Calculated properties

Compound; Space group; Functional; Result; measured
Ba2SrIn2O6; I4/mmm; HSE06; "theoretical lowest direct bandgap 3.00 eV; theoretical E_gap with SO coupling 2.20 eV"; -
Ti2PoO6; C2; r2SCANh; "theoretical lowest direct bandgap 3.40 eV; theoretical E_gap with SO coupling 2.36 eV; density 5.92 g/cm3; energy relative to the most stable decomposition products 3 meV/atom"; -
orthorhombic YSeO₃Br; Pnma; HSE06; "theoretical lowest direct bandgap 5.56 eV; theoretical E_gap with SO coupling 5.47 eV"; -
orthorhombic Cs₂Se₃; Cmc2₁; r2SCAN+rVV10; theoretical lowest direct bandgap 1.10 eV; -
orthorhombic MnCaBaS₃; Pnma; HSE06; theoretical lowest direct bandgap 2.68 eV; -
triclinic SrAs₂S₄; P1; HSE06; theoretical lowest direct bandgap 2.19 eV; -
orthorhombic EuRbI₃; Cmcm; HSE06; "theoretical lowest direct bandgap 3.14 eV; theoretical E_gap with SO coupling 2.84 eV"; -
CaV4S8; Cm; HSE06; theoretical lowest direct bandgap 1.05 eV; -
triclinic Ba₃Nb₂O₁₈P₄; P-1; HSE06; "theoretical lowest direct bandgap 4.91 eV; theoretical E_gap with SO coupling 4.90 eV"; -
orthorhombic Cs₂AgO₄N; Pca2₁; HSE06; theoretical lowest direct bandgap 2.35 eV; -
monoclinic NpCaTl₂S₄; P2/m; HSE06; theoretical lowest direct bandgap 2.04 eV; -
orthorhombic MgBaHF₃; Cmcm; HSE06; "theoretical lowest direct bandgap 6.20 eV; theoretical E_gap with SO coupling 6.06 eV"; -
orthorhombic AuCs₃Si₄; Pmmn; r2SCAN; theoretical lowest direct bandgap 1.15 eV; -
monoclinic AsTe₂; C2; HSE06; theoretical lowest direct bandgap 0.67 eV; -
tetragonal Zn₃CdSe₄; P-4m2; GW (G₀W₀@r2SCAN); "theoretical lowest direct bandgap 2.36 eV; Z_VBM 0.78; quasiparticle weight at the conduction band minimum 0.81; theoretical E_gap with SO coupling 2.24 eV; theoretical min. direct gap (incl. SOC) 2.24 eV"; Zn3CdSe4 (alloy, F-43m): band gap = 2.46 eV (film, 15 K, photoluminescence)
orthorhombic GaLaCa₂S₅; Cmc2₁; r2SCAN; theoretical lowest direct bandgap 1.89 eV; -